Calculated properties

At the DFT-PBE level, α-La shows a volume of 37.1 Å³ per atom. Experiment gives it a volume of 37.42 Å³/atom (diffraction).
At the DFT-HSE06 level, a two-dimensional structure of Sn2Ge2Se5O3 shows an ionization potential of 5.73 eV.
At the r2SCAN+rVV10 level, Zr2CI2 in P-3m1 shows a net magnetic moment of 0.00 μB per atom.
According to DFT-r2SCAN, ScZr3Ni2 in #65 has a density of 6.55 g/cm³, an energy above competing phases of 43 meV/atom, a cohesive energy of 5.36 eV/atom and a states at Fermi level of 0.81 per eV per atom.